Values from experiment

Q: What cell volume has been measured for Al2SiO5 (P-1, Z = 4, diffraction)?
A: 287 Å³, or 8.97 Å³ per atom.

Task: give the experimental result for Y9C4I8O (Pmmn, 44 atoms per cell, diffraction).
Answer: cell volume 1209 Å³, or 27.47 Å³ per atom

Task: give the experimental result for U2AgGe2O12 (Ama2, 68 atoms per cell, 273 K, diffraction).
Answer: cell volume 1076 Å³, or 15.83 Å³ per atom

Task: give the experimental result for NaSnN (P63mc, 6 atoms per cell, 220 K, diffraction).
Answer: cell volume 104.6 Å³, or 17.44 Å³ per atom

Q: What cell volume has been measured for Ce(SiPd)2 (I4/mmm, 10 atoms per cell, 293 K, neutron powder diffraction)?
A: 177.7 Å³, or 17.77 Å³ per atom.

Q: What cell volume has been measured for AmCl3 (P63/m, 8 atoms per cell, powder, Debye-Scherrer X-ray diffraction)?
A: 200.2 Å³, or 25.03 Å³ per atom.

Q: What cell volume has been measured for Dy6FeSb2 (P-62m, 9 atoms per cell, diffraction)?
A: 238.1 Å³, or 26.45 Å³ per atom.

Q: What cell volume has been measured for Na4Al3Si3ClO12 (P-43n, Z = 2, diffraction)?
A: 700.4 Å³, or 15.23 Å³ per atom.